{"compound": "Al5P3Sb2", "space_group": "R3m", "system": "-1.5% biaxial strain in the (10-10) plane", "method": "DFT-PBEsol", "remark": "without LO-TO splitting", "maximum zone-center phonon frequency (no LO-TO splitting) [1/cm]": 441}
{"compound": "ordered CsK0.5Rb0.5PtC2", "space_group": "Cm, No. 8", "system": "-1% (010) biaxial strain", "method": "hybrid DFT (HSE06)", "remark": "without LO-TO splitting", "maximum zone-center phonon frequency (no LO-TO splitting) [1/cm]": 1920}
{"compound": "lanthanum rhodium phosphide LaRhP", "space_group": "I41md, No. 109", "method": "DFT (r2SCAN)", "remark": "without LO-TO splitting", "maximum zone-center phonon frequency (no LO-TO splitting) [1/cm]": 316}
{"compound": "manganese thorium selenide MnThSe3", "space_group": "Cmcm, No. 63", "method": "DFT (r2SCAN)", "remark": "without LO-TO splitting", "maximum zone-center phonon frequency (no LO-TO splitting) [1/cm]": 242}
{"compound": "YSb2O4Cl", "space_group": "P4/mmm, No. 123", "method": "DFT-PBEsol", "remark": "without LO-TO splitting", "maximum zone-center phonon frequency (no LO-TO splitting) [1/cm]": 549}
{"compound": "VSe", "space_group": "P63/mmc", "system": "+2% uniaxial strain along [0001], other dimensions held", "method": "DFT (r2SCAN)", "remark": "not the ground state; without LO-TO splitting", "maximum zone-center phonon frequency (no LO-TO splitting) [1/cm]": 243}
{"compound": "MnF3", "space_group": "C2/c", "method": "r2SCAN+U", "remark": "without LO-TO splitting", "maximum zone-center phonon frequency (no LO-TO splitting) [1/cm]": 588}
{"compound": "intermetallic LaAu4Sn", "space_group": "P6/mmm, No. 191", "method": "hybrid DFT (HSE06)", "remark": "without LO-TO splitting", "maximum zone-center phonon frequency (no LO-TO splitting) [1/cm]": 136}
{"compound": "sodium magnesium zirconium telluride Na2MgZrTe4", "space_group": "P2/m, No. 10", "method": "DFT-PBEsol", "remark": "without LO-TO splitting", "maximum zone-center phonon frequency (no LO-TO splitting) [1/cm]": 228}
{"compound": "intermetallic LiScAuAl", "space_group": "F-43m, No. 216", "method": "MACE-MPA-0 (machine-learned potential)", "remark": "without LO-TO splitting", "maximum zone-center phonon frequency (no LO-TO splitting) [1/cm]": 353}
{"compound": "rubidium cadmium bromide Rb4CdBr6", "space_group": "R-3c, No. 167", "method": "r2SCAN+rVV10", "remark": "without LO-TO splitting", "maximum zone-center phonon frequency (no LO-TO splitting) [1/cm]": 138}
{"compound": "indium nickel bismuth antimonide In4Ni4BiSb3", "space_group": "P-43m, No. 215", "method": "HSE03", "remark": "without LO-TO splitting", "maximum zone-center phonon frequency (no LO-TO splitting) [1/cm]": 182}
{"compound": "tungsten indium oxide WInO4", "space_group": "Cmmm, No. 65", "method": "hybrid DFT (HSE06)", "remark": "without LO-TO splitting", "maximum zone-center phonon frequency (no LO-TO splitting) [1/cm]": 841}
{"compound": "intermetallic MnFe4Al3", "space_group": "P4/mmm, No. 123", "method": "hybrid DFT (HSE06)", "remark": "doubtful: it relaxed to a cell whose proportions differ from the given one's by over 8%; without LO-TO splitting", "maximum zone-center phonon frequency (no LO-TO splitting) [1/cm]": 336}
{"compound": "titanium cobalt silicide TiCoSi", "space_group": "P-62m, No. 189", "method": "hybrid DFT (HSE06)", "remark": "without LO-TO splitting", "maximum zone-center phonon frequency (no LO-TO splitting) [1/cm]": 465}
{"compound": "intermetallic WPt4", "space_group": "I4/m, No. 87", "method": "PET-OMAD-S (machine-learned potential)", "remark": "without LO-TO splitting", "maximum zone-center phonon frequency (no LO-TO splitting) [1/cm]": 179}
{"compound": "ZrSnPtS6", "space_group": "P3m1", "system": "+1.5% shear strain between [11-20] and [1-100]", "method": "r2SCAN+D3(BJ)", "remark": "without LO-TO splitting", "maximum zone-center phonon frequency (no LO-TO splitting) [1/cm]": 368}
{"compound": "ordered Sn0.5Ge0.25Si0.25", "space_group": "C2, No. 5", "system": "uniaxial strain ∥ [100]: +2.4%, transverse dimensions constant", "method": "GFN1-xTB (tight binding)", "remark": "without LO-TO splitting", "maximum zone-center phonon frequency (no LO-TO splitting) [1/cm]": 429}
{"compound": "intermetallic MgHfIrAl", "space_group": "F-43m, No. 216", "method": "DFT (r2SCAN)", "remark": "without LO-TO splitting", "maximum zone-center phonon frequency (no LO-TO splitting) [1/cm]": 342}
{"compound": "Cd4Hg2Se2TeS3", "space_group": "C2", "system": "at 4 GPa", "method": "Stillinger-Weber (force field)", "remark": "without LO-TO splitting", "maximum zone-center phonon frequency (no LO-TO splitting) [1/cm]": 376}
{"compound": "CuO", "space_group": "P42/mmc", "method": "DFT (LDA)", "remark": "without LO-TO splitting", "maximum zone-center phonon frequency (no LO-TO splitting) [1/cm]": 558, "observed": "CuO (monoclinic tenorite, C2/c): highest zone-centre phonon 633.5 cm⁻¹ (powder, in situ Raman)"}
{"compound": "AuSiAs", "space_group": "C2, No. 5", "method": "DFT (r2SCAN)", "remark": "without LO-TO splitting", "maximum zone-center phonon frequency (no LO-TO splitting) [1/cm]": 434}
{"compound": "Sr2Se3", "space_group": "I41md", "method": "SOGGA", "remark": "without LO-TO splitting", "maximum zone-center phonon frequency (no LO-TO splitting) [1/cm]": 240}
{"compound": "HfSiS", "space_group": "P4/nmm, No. 129", "method": "DFT (r2SCAN)", "remark": "without LO-TO splitting", "maximum zone-center phonon frequency (no LO-TO splitting) [1/cm]": 359}